r2SCAN predicts that HfZr₂C₃ (P3̄m1, no. 164) has a ΔEf of -1.03 eV per atom.
r2SCAN predicts that a (201)-oriented Nb₂MoB₂ surface (P4/mbm, no. 127) has an E_vac − EF of 4.40 eV.
r2SCAN gives CaSc₅Pt₆ (Cmmm, no. 65) (remark: metallic, and in good metals electrons carry most of the heat) a bulk-to-shear modulus ratio of 3.32, a longitudinal sound velocity vL of 4.10 km/s, a transverse elastic wave velocity vt of 1.90 km/s, a Debye sound velocity vD of 2.14 km/s, a θ_Debye of 242 K and a κL,min of 0.64 W m-1 K-1.
r2SCAN + spin-orbit coupling gives VCrIr₂ (P4/mmm, no. 123) a magnetic anisotropy constant K of 2.38 MJ/m³ and an E_MCA of 0.81 meV per magnetic atom.
B3PW91 gives nitrogen (P1̄, no. 2) (at 1 GPa) a theoretical direct band gap of 9.189 eV. Measurements on N2 (Pa-3) find an optical gap of 8.5 eV (film, 6 K, VUV absorption).
r2SCAN predicts that TlMnAs₃S₆ (P31c, no. 159) (at 300 K) has a third-order force as a percentage of the second-order force for classical thermal displacements of 19, a percentage share of four-phonon interactions in the scattering of heat-conducting phonons of 20 and a coherence contribution to lattice thermal conductivity in percent of 15.
r2SCAN predicts that a (010)-oriented BaLa₂Th(BO₃)₄ surface (P1̄, no. 2) has a surface energy of 0.78 J m⁻².
r2SCAN predicts that TiTaWAl (P4mm) has an average volume per atom of 16.4 A^3/atom.